DFT results

r²SCAN with HSE06 band edges run on Cu2BeSnSe4 [I-4], substitutional Li impurity at the Be site, in the growth that favours it most finished: defect formation energy of the 0 charge state for E_F at the valence band edge = 0.80 eV, defect formation energy of the -1 charge state for E_F at the valence band edge = 0.89 eV
r2SCAN run on Ca7Cu3 [P63mc] finished: electric field gradient V_zz at Cu = 2.34 ×10²¹ V/m², (V_xx − V_yy)/V_zz at the Cu site = 0.40, unsigned quadrupole coupling constant (QCC) of Cu = 12.4 MHz, maximum copper nuclear quadrupole resonance (NQR) frequency = 6.37 MHz
r²SCAN+rVV10 run on amorphous Ge12Se50Te38 (remark: a learned potential made the glass; this method failed its lab check; its conductivities tend to be low) finished: κ_AF at 600 K = 0.128 W/(m K)
PBEsol+DMFT run on Co3AgCu2 [P3m1] finished: calculated band gap E_g = 0.00 eV
r²SCAN+U run on Sr5Co2F16 [Ccce] finished: E_hull = 2 meV atom⁻¹, mass density = 4.20 g/cm3
r2SCAN run on Sb2S3 [R-3c] finished: E_onset (α = 10 μm⁻¹) = 1.948 eV, reflectivity at 589 nm = 37.23 %, refractive index at a wavelength of 589 nm = 4.039, absorption index k at 589 nm = 0.587, refractive index at a wavelength of 193 nm = 1.220, absorption index k at 193 nm = 1.550 [measured: Sb2S3 (Pnma): refractive index 3.308 (at 1550 nm, crystalline state, ellipsometry)]
PBEsol+DMFT run on Mn3FeAl4 [P4/mmm], +3% biaxial strain in the (110) plane, other dimensions held finished: largest local d moment surviving at long times in the paramagnet = 2.373 μ_B, largest equal-time local magnetic moment of any d shell = 2.837 μ_B
r²SCAN+rVV10 run on BaZnAs2 [Cmcm] finished: reflectance trough wavelength = 690 nm, reflectivity at the bottom of the spectral dip = 29 %
r2SCAN run on Ni6GaSi [P4/mmm] finished: volume magnetization μ_0M = 0.17 T, spin polarization at the Fermi level = -74 %
LDA run on InSnSe3 [P-31m] (remark: without LO-TO splitting) finished: ω_max(Γ) = 233 1/cm
PBEsol run on ordered Mg0.25Cd0.75Se0.5Te0.5 [Amm2] (remark: without LO-TO splitting) finished: ω_max(Γ) = 263 1/cm
r²SCAN+rVV10 run on Gd3ZnO (310) surface [Pm-3m] finished: work function φ = 3.04 eV
r²SCAN+rVV10 with HSE06 band edges run on film of F-43m CdTe(100) on I4/mmm Rb2HgO2(001) finished: valence band offset (CdTe relative to Rb2HgO2) = 0.34 eV, conduction band offset (CdTe relative to Rb2HgO2) = -1.76 eV
r2SCAN run on Ni2SbTe [P-6m2] finished: unscreened Drude plasma energy = 5.42 eV, lowest unscreened intraband plasma energy over electric-field directions = 5.15 eV, lowest plasmon excitation energy = 18.51 eV, LSPR quality factor −ε′/ε″ (λ = 633 nm) = 0.51, fraction of incident sunlight absorbed by an opaque specimen = 34 %, visible light transmittance of a 10 nm film = 33 %
r²SCAN+SOC run on WAs2 [C2/m], (010) surface, 9.9 Å film finished: density of states within about 0.2 eV of the Fermi energy = 0.389 states/eV per atom
AM05 run on L10 TaIr finished: stiffness matrix element C13 = 224.5 GPa, stiffness matrix element C33 = 508.1 GPa, stiffness matrix element C44 = 155.2 GPa, Poisson's ratio ν_H in the Hill approximation = 0.321, isotropic aggregate V_P = 4.851 km/s, transverse wave speed c_T in a polycrystalline solid = 2.493 km/s
PBEsol run on BaIrPdO6 [P312], -2.4% biaxial strain in the (0001) plane, other dimensions held finished: total magnetic moment per atom = 0.30 Bohr magnetons per atom
r²SCAN+rVV10 run on RbKSiTeS2 [C2/m] finished: 4p-projected electron count per Rb site in the occupied bands = 6.0, barycentre of the filled part of the Rb 4p band referenced to the valence band edge E_v = -10.51 eV, 3p-projected electron count per K site in the occupied bands = 6.0, barycentre of the filled part of the K 3p band referenced to the valence band edge E_v = -13.44 eV, 3p-projected electron count per Si site in the occupied bands = 2.3, 5s-projected electron count per Te site in the occupied bands = 1.8
r²SCAN+rVV10 run on Fm-3m Ca(111)/P2_12_12 Pd7Se4(010) interface finished: d_min (film–substrate) = 2.61 angstrom, interfacial contact potential = -1.63 eV
r2SCAN run on Fe5Zn4 [I4/mmm] finished: interband ε_2 at 3 eV = 11, interband ε_2 at 5 eV = 7.5
r2SCAN run on Cu2AlSeS2 [Cc] finished: elastic stiffness C11 = 127 GPa, elastic stiffness C12 = 60.5 GPa, elastic stiffness C13 = 53.6 GPa, elastic stiffness C22 = 125 GPa, elastic stiffness C23 = 56.3 GPa, elastic stiffness C33 = 134 GPa
HSE06 run on Ba3Co3(TeO6)(PO4)2 [P321] finished: calculated smallest direct band-gap energy E_g,dir = 4.25 eV, calculated E_g (with SOC) = 4.21 eV
HSE06 run on Na4EuGe2Te6 [C2] finished: calculated smallest direct band-gap energy E_g,dir = 1.59 eV
rev-vdW-DF2 run on MoS2 [P-6m2] finished: volume per atom = 18.0 A^3/atom [measured: MoS2 (R3m): volume 17.73 Å³/atom (diffraction)]
r2SCAN run on LaY2Sn7 [Cmmm] finished: interband ε_2 at 3 eV = 12, interband ε_2 at 5 eV = 6.7
HSE06 run on baddeleyite (ZrO2), complex of a substitutional Ca impurity at the Zr site and a substitutional Si impurity at the Zr site (remark: some electrons of Ca_Zr–Si_Zr(-3) may be the host's own) finished: (2−/3−) triple acceptor level above the valence band = 5.14 eV, (2−/3−) triple acceptor level below the conduction band = 0.07 eV
r²SCAN shifted to the HSE06 gap run on Hf2Ni2GaBi [I-42d] finished: ordinary refractive index at 589 nm = 4.52, n (E ∥ c, λ = 589 nm) = 4.93
HSE06 with spin–orbit coupling run on LaAgSnTe3 [P2_1/m] finished: undoped thermopower at 600 K with ∇T along the direction of best electrical conduction = 380 μV K⁻¹, undoped thermopower at 900 K with ∇T along the direction of best electrical conduction = 176 μV K⁻¹, intrinsic S at T = 600 K along the principal axis with the second-largest σ = 520 μV K⁻¹, intrinsic S at T = 900 K along the principal axis with the second-largest σ = 366 μV K⁻¹, Seebeck coefficient α without doping (third most conductive axis, T = 600 K) = -252 μV K⁻¹
r²SCAN+rVV10 run on Na3Cr2TiTe6 [C2/m] finished: total magnetic moment per atom = 0.58 Bohr magnetons per atom
r2SCAN run on ZrPt5Au2 [Fmmm] finished: ΔE_f = -0.49 eV per atom
PBEsol run on Lu6TaO12 [R-3], -1% biaxial strain in the (0001) plane finished: calculated band gap E_g = 0.00 eV
r2SCAN run on Dy4PdGa12 [Im-3m] finished: interband ε_2 at 3 eV = 17, interband ε_2 at 5 eV = 7.7